Computed values

1. Y2Ga2Sn2N (#139): PET-MAD-S 1.6 (machine-learned potential) arithmetic mean of the Voigt and Reuss shear moduli 30.47 GPa, Young's modulus (Voigt–Reuss–Hill average) 78.45 GPa, elastic stiffness constant C11 98.93 GPa, elastic stiffness constant C12 63.25 GPa, elastic stiffness constant C13 20.65 GPa, elastic stiffness constant C33 146.4 GPa
2. CaBiRuO6 (P-31c), at 300 K: DFT (r2SCAN) a-axis phonon thermal conductivity κph 6.4 W/m·K, lattice thermal conductivity along the b axis 6.4 W/m·K, lattice thermal conductivity along [001] 2.9 W/m·K
3. NiIr2F8 (#12): hybrid DFT (HSE06) theoretical electronic band gap 1.59 eV
4. Cr2SiB2 (#65): DFT (r2SCAN) Cr-site Vzz -1.25 ×10²¹ V/m², EFG asymmetry (Cr) 0.03, abs(CQ) for Cr 4.53 MHz, maximum chromium nuclear quadrupole resonance (NQR) frequency 2.26 MHz, Si-site Vzz -0.91 ×10²¹ V/m², EFG asymmetry (Si) 0.03
5. cubic perovskite RbHgF3: r²SCAN+SOC (remark: The undoped crystal's own electrons and holes change the coefficient by 10 μV/K or more up to 10¹⁸ per cm³ at 900 K, and the second set's often at heavier doping and lower temperature too. Those values hang on the gap, and on giving electrons and holes the same relaxation time. r2SCAN usually makes a gap too narrow. HSE06 gives these bands a gap of 2.21 eV) σ/τ (undoped, 600 K) 0.00065 ×10¹⁸ per Ω m s, σ/τ (undoped, 900 K) 0.028 ×10¹⁸ per Ω m s
6. CaPtSi3 (I4mm): DFT (r2SCAN) relative increase in electrical resistivity with temperature at 300 K 0.39 % per K, specific electrical resistance at 77 K 2.9 μΩ-cm, 8 nm wire resistivity at 300 K along the best of three axes 39 μΩ-cm, current-weighted carrier mean free path ℓ (300 K) 7.8 nm, τ_Drude (300 K) 9.0 fs, electronic thermal conductivity from the Wiedemann–Franz law at 300 K 31 W/m·K
7. Li2SnSe3 (#9), point defect Se_i, in the growth that favours it most: r²SCAN+rVV10 with HSE06 band edges formation energy with the Fermi level at midgap 1.27 eV
8. Ti2RhSi2 (#127): DFT (r2SCAN) Ti 3d orbital occupancy per atom 3.0, titanium 3d band centre (filled states only, Fermi level at zero) -1.98 eV, Rh 4d orbital occupancy per atom 8.3, rhodium 4d band centre (filled states only, Fermi level at zero) -3.31 eV, Si 3p orbital occupancy per atom 3.0, silicon 3p band centre (filled states only, Fermi level at zero) -3.92 eV
9. Al2O3 (Pbca): r²SCAN shifted to the HSE06 gap long-wavelength refractive index 1.72, electronic dielectric constant 2.97, refractive index at 589 nm 1.74, long-wavelength refractive-index anisotropy 0.002, 589 nm birefringence 0.002, Abbe number (νd) 90; vs experimental value: Al2O3 (R-3c): electronic permittivity 3.1 (single crystal, 300 K); Al2O3 (phase not stated): size of the birefringence 0.008; Al2O3 (sapphire, R-3c): refractive index 1.769 (at 589.3 nm, 293 K)
10. CsTa8Si8N20 (#187): DFT (r2SCAN) (remark: the magnetic order is undecided) largest local moment 0.06 Bohr magnetons, saturation magnetic polarisation Js 0.04 T, unsigned degree of spin polarisation at EF 64 %
11. SrAl2Si2O8 (P-3c1): DFT (r2SCAN) linear pressure coefficient of Eg 41.8 meV/GPa, theoretical bandgap volume deformation potential αV -3.98 eV, theoretical volume deformation potential of the minimum direct band gap -3.98 eV, B 95.2 GPa; vs experimental value: SrAl2Si2O8 (monoclinic feldspar, C2/c): bulk modulus 84 GPa (single crystal, single-crystal XRD in diamond-anvil cell)
12. BaBi2Mo4O16 (#15): DFT (r2SCAN) average phonon frequency of the Ba atoms 84 cm-1, average phonon frequency of the Bi atoms 87 cm-1, average phonon frequency of the Mo atoms 280 cm-1, average phonon frequency of the O atoms 420 cm-1
13. Li5Cd2N3 (R-3m): DFT (r2SCAN) crystallographic density Dx 4.30 g/cc, E_hull (compound itself excluded from the hull) 109 meV per atom, cohesive energy per atom 2.68 eV/atom
14. Y6InAl2 (Immm): DFT (r2SCAN) shear modulus of elasticity 35.2 GPa, Young's modulus E 86.7 GPa, Poisson's ratio ν 0.23, crystallographic density Dx 4.54 g/cc, B 53.7 GPa, elastic anisotropy (universal index) 0.21
15. CeCuTeS (#14): DFT (r2SCAN) energy above the ground-state hull 0.0 meV per atom, cohesive energy per atom 4.71 eV/atom, crystallographic density Dx 6.50 g/cc, formation energy E_f calculated with spin–orbit coupling (SOC) -1.429 eV/atom
16. Sn2Hg2ZnSe5 (#119): DFT (PBEsol) theoretical electronic band gap 0.26 eV
17. BiGe2Te4 (#63): r²SCAN+rVV10 Drude plasma energy ħΩ_p 2.67 eV, rms electron group velocity at EF 3.72 ×10⁵ m/s, ρ0 × λ 27.8 ×10⁻¹⁶ Ω m², lowest plasma frequency ωp 2.15 eV, Drude plasma energy (maximum over directions) 3.35 eV, ρλ product along the best axis 18.1 ×10⁻¹⁶ Ω m²
18. MgScCu2 (#225), -2% biaxial strain in the (111) plane: hybrid DFT (HSE06) (remark: without LO-TO splitting) highest-frequency Γ mode without LO–TO splitting 284 cm-1
19. CoNi2Ir (#10): DFT (r2SCAN) density of electronic states at εF 0.95 per eV per atom
20. ZnS(001) with an ErAs overlayer: DFT (r2SCAN) interfacial energy -0.67 J/m^2
21. ZnSiTeO6 (#163), at 600 K: DFT (r2SCAN) lattice component of thermal conductivity (κl) 3.9 W/m·K, lattice thermal conductivity κ_pure of isotopically pure material 3.9 W/m·K, lattice thermal conductivity at a crystallite size of 100 nm 3.2 W/m·K, lattice contribution to the thermal diffusivity 1.1 mm²/s, constant-volume volumetric heat capacity ρc_v 3.61 MJ/(m³ K), specific-heat-weighted anharmonic phonon linewidth in percent of frequency 2.9
22. Al3Zr/a-SiO2: r²SCAN with HSE06 band edges (remark: a learned potential made the glass; doubtful) hole injection barrier 5.211 eV
23. CsOH·3H2O (P21/c), O vacancy, site 4e at 0.3 0.53 0.11: DD-RSH-CAM (remark: further charges may be stable) ε(2+/0) − Ev 6.22 eV, Ec − ε(2+/0) 3.31 eV
24. MnAg2Au6 (#12): DFT (r2SCAN) (remark: metallic, and in good metals electrons carry most of the heat) K/μ 4.40, compressional wave velocity 3.37 km s⁻¹, shear wave velocity 1.41 km s⁻¹, Debye-averaged speed of sound 1.59 km s⁻¹, Debye temperature TD 183 K, κL,min 0.52 W/m·K
25. Rb2CuCoCl6 (#12): r²SCAN+U Rb 4p orbital occupancy per atom 6.0, barycentre of the filled part of the Rb 4p band referenced to the valence band edge Ev -9.15 eV, Cu 3d orbital occupancy per atom 9.4, barycentre of the filled part of the Cu 3d band referenced to the valence band edge Ev -2.15 eV, Co 3d orbital occupancy per atom 7.2, barycentre of the filled part of the Co 3d band referenced to the valence band edge Ev -3.59 eV
26. Cu2CdSiTe2Se2 (#42), point defect Mg_Cu: r²SCAN+rVV10 with HSE06 band edges Ec − ε(+/0) 0.01 eV
27. Rb2PbS2 (#14): r²SCANh energy release (−ΔE) on reactive uptake of O2 5.25 eV per molecule, O2 mass uptake (step 1) 7.2 %
28. 2H-MoS2 (#194), nearest-neighbor V_S–Re_Mo pair: DFT (r2SCAN) lowest energy found relative to the nearest-neighbour configuration for defects 3.98 Å apart in charge state +1 0.08 eV, lowest energy found relative to the nearest-neighbour configuration for defects 4.61 Å apart in charge state +1 0.08 eV, lowest energy found relative to the nearest-neighbour configuration for defects 5.08 Å apart in charge state +1 0.07 eV
29. ScCo4Al3 (P4/mmm), neutral Al vacancy (site 3 of 3), 32-atom cell, from the pure elements: DFT (PBEsol) defect formation energy 3.69 eV
30. Ni2AgIn (#187), point defect Mg_In (9-fold site), 1 in 9: DFT (r2SCAN) cell parameter a 5.046 angstrom, c-axis length 8.864 angstrom, average bond length at the dopant site (9 nearest neighbors) 2.716 angstrom, relative change in volume per atom -0.294 %
31. Mg2Rh3Bi (#164): DFT (r2SCAN) crystallographic density Dx 9.80 g/cc, E_hull (compound itself excluded from the hull) 25 meV per atom, cohesive energy per atom 4.10 eV/atom, DOS(EF) 0.39 per eV per atom
32. Ti2Pd3Cu3 (R32): DFT (r2SCAN) interband imaginary permittivity ε″ at 3 eV 21, interband imaginary permittivity ε″ at 5 eV 7.9